Calculated properties

| Formula | Symmetry | System | Method | Remark | Result | measured |
|---|---|---|---|---|---|---|
| C_P at the Au(001)/InP(001) interface | - | 0.72·10¹⁴ at./cm² | r2SCAN | an idealized interface; this method failed its lab check on Si and Ge | electron Schottky barrier height shift, doped minus undoped 0.13 eV | - |
| SrNiSi3 | I4mm | - | r2SCAN | - | superconducting gap Δ 0.13 meV; relative spread of the superconducting gap 66 %; λL 49 nm; superconducting coherence length 800 nm; phonon-enhanced Sommerfeld coefficient 5.4 mJ/(K² mol of formula units); N(EF) for both spins 0.32 per eV per atom | - |
| L12 NbZn3 | - | - | r2SCAN | - | total e–ph coupling constant 0.19; relative contribution of the three lowest phonon branches to λ 30 %; SC transition temperature (Tc) 0.00 K; anisotropic superconducting transition temperature 0.00 K; phonon-enhanced Sommerfeld coefficient 3.6 mJ/(K² mol of formula units); N(EF) for both spins 0.32 per eV per atom | - |
| Rh2IrAl | I4/mmm | - | r2SCAN | - | L* (CIELAB colour) 84; colour parameter a* 0.00; yellowness (b*) 3; C*ab 3 | - |
| Li2SnI6 | R-3 | - | PET-OMAD-S+D3(BJ) (machine-learned potential) | - | ΔHf -1.09 eV/atom | - |
| Ti2VMo2 | R-3m | - | r2SCAN | the magnetic order is undecided | magnetic moment per atom 0.12 Bohr magnetons per atom | - |
| CsNdTe2 | R-3m | - | r2SCAN+rVV10 shifted to the HSE06 gap | - | refractive index n (λ → ∞) 2.47; clamped-ion dielectric permittivity ε(∞) 6.10; index of refraction n for 589 nm light 2.79; Δn (long-wavelength limit) 0.129; optical anisotropy Δn (589 nm) 0.249; photon energy hν at the 1 per micron onset of direct absorption 2.63 eV | - |
| Zn5I2O12 | R3 | - | r2SCAN | - | magnetic moment per atom 0.00 Bohr magnetons per atom | - |
| Ba3PbZr2O9 | P-3m1 | - | r2SCAN shifted to the HSE06 gap | - | refractive index n (λ → ∞) 2.06; clamped-ion dielectric permittivity ε(∞) 4.22; index of refraction n for 589 nm light 2.10; Δn (long-wavelength limit) 0.001; optical anisotropy Δn (589 nm) 0.002; Abbe value 32 | - |
| BaSr2NiSi2O8 | P-3m1 | - | PBEsol | - | softest optical mode frequency at q = 0 (negative if unstable) 21.57 cm-1 | - |
| Sc4Ti2Si3N3 | C2/c | - | r2SCAN | - | plasma energy 2.33 eV; rms band velocity at the Fermi level 3.10 ×10⁵ m/s; interconnect figure of merit ρλ 30.1 ×10⁻¹⁶ Ω m²; minimum unscreened plasma frequency 1.69 eV; maximum Drude plasma frequency 2.68 eV; resistivity–mean free path product along the best axis 24.3 ×10⁻¹⁶ Ω m² | - |
| MgZnCd2Se4 | Cm | - | PBEsol | doubtful | direction-averaged optical dielectric constant 6.815; mean long-wavelength refractive index 2.611 | - |
| tetragonal TaO2(101)/polar orthorhombic ZrO2(210) interface, fit 2 | - | - | r2SCAN+rVV10 | - | d_min (film–substrate) 2.03 Å; interface dipole 0.0959 eV | - |
| LaAc2NpO8 | P2/m | - | r2SCAN shifted to the HSE06 gap | - | RI at 589 nm (34° from the c axis) 2.40; b-axis refractive index at 589 nm 2.49; n (λ = 589 nm, E at 39° to a) 2.55 | - |
| Sr2AgGaF8 | C2/m | - | r2SCAN | - | Ga–F nearest-neighbor distance 1.89 Å; Ag–F nearest-neighbor distance 2.10 Å; Sr–F nearest-neighbor distance 2.40 Å | - |
| Mg3ZnSc8Se16 | P2/m | - | r2SCAN+rVV10 | - | mass per unit volume 4.60 g/cm^3; energy relative to competing phases 54 meV atom⁻¹; atomization energy per atom 4.73 eV/atom | - |
| TaSi2 deposited on InP(110) | - | - | r2SCAN with HSE06 band edges | this method failed a lab check: a barrier's change between two contacts on one III–V crystal; this method failed a lab check: a barrier's change between two nitrides or other such compounds on Si or Ge | electron Schottky barrier 0.317 eV; hole Schottky barrier 1.02 eV | - |
| NaRaBO3 | C2/m | - | r2SCAN+SOC | - | r2SCAN-calculated gap including spin-orbit effects 4.25 eV | - |
| Ag4CuIn3 | P3m1 | - | PET-OMat-S (machine-learned potential) | - | polycrystalline shear modulus in the Voigt-Reuss-Hill approximation 15.01 GPa; polycrystalline Young's modulus (Hill) 41.73 GPa; elastic tensor component C11 72.37 GPa; elastic tensor component C12 60.94 GPa; elastic tensor component C13 44.74 GPa; elastic tensor component C33 133.8 GPa | - |
| PbUTaS6 | P-31c | - | r2SCAN+rVV10 | - | average net Bader charge per Pb atom 1.20 e; average net Bader charge per U atom 2.18 e; average net Bader charge per Ta atom 2.24 e; average net Bader charge per S atom -0.93 e | - |
| BaSr2O3 | P-3m1 | Sr-site La (La_Sr) | DD-RSH-CAM | further charges may be stable | trap level Et − Ev (0/+) 5.57 eV; trap depth Ec − Et (0/+) 0.01 eV | - |
| Ca5FeSi6O18 | P-1 | - | r2SCAN+U | - | bulk/shear modulus ratio 2.05; P-wave velocity VP 7.53 km s⁻¹; vt 4.09 km s⁻¹; mean sound speed 4.57 km s⁻¹; θ_Debye 581 K; minimum lattice thermal conductivity 1.6 W/m·K | - |
| SmZn3 | Pnma | - | r2SCAN | - | L* (CIELAB colour) 78; colour parameter a* 2; yellowness (b*) 0.00; C*ab 2 | - |
| CaMgZn2Ga | I-4m2 | - | r2SCAN | - | softest optical mode frequency at q = 0 (negative if unstable) 99.78 cm-1 | - |
| Ba4PtGa3 | Pmm2 | - | r2SCAN | metallic, and in good metals electrons carry most of the heat | κel at 300 K from the Wiedemann–Franz relation 3.4 W/m·K; bulk/shear modulus ratio 2.82; P-wave velocity VP 2.65 km s⁻¹; vt 1.30 km s⁻¹; mean sound speed 1.46 km s⁻¹; θ_Debye 135 K; minimum lattice thermal conductivity 0.28 W/m·K | - |
| ZrIrGe2 | Immm | - | r2SCAN | - | imaginary part of the interband dielectric function at 0.5 eV 34; imaginary part of the interband dielectric function at 0.75 eV 29; imaginary part of the interband dielectric function at 1 eV 18; imaginary part of the interband dielectric function at 1.25 eV 19; imaginary part of the interband dielectric function at 1.5 eV 20; imaginary part of the interband dielectric function at 2 eV 20 | - |
| Ga2SnGeS6 | Fdd2 | - | r2SCAN+rVV10 | - | cell volume per atom 23.6 Å³/atom | volume 23.79 Å³/atom (298 K, diffraction) |
| LaCrS3(001) slab | Pnma | 6.5-Å-thick slab | HSE06 | - | highest spin moment of any atom 3.035 μB | - |
| α-Cu3V2O8 | P-1 | - | Meep, on r2SCAN+U with the gap of HSE06 | - | ER of the wire-grid polarizer (WGP) at 365 nm 1.3 dB; WGP transmittance at 365 nm 94 % | - |
| Ca3ZrNb2N6 | C2/m | - | r2SCAN | - | imaginary part of the interband dielectric function at 3 eV 8.6; imaginary part of the interband dielectric function at 5 eV 3.0 | - |
| Cd2SbTe | P-6m2 | - | r2SCAN+rVV10 | - | mass per unit volume 7.24 g/cm^3; energy relative to competing phases 198 meV atom⁻¹; atomization energy per atom 2.09 eV/atom; electronic DOS g(EF) 0.32 per eV per atom | - |
| Sc3HfAl8 | R3m | - | r2SCAN | - | rigidity modulus 87.8 GPa; elastic modulus (E) 205 GPa; Poisson's ratio σ 0.17; mass per unit volume 4.13 g/cm^3; bulk modulus (K) 103 GPa; AU 0.02 | - |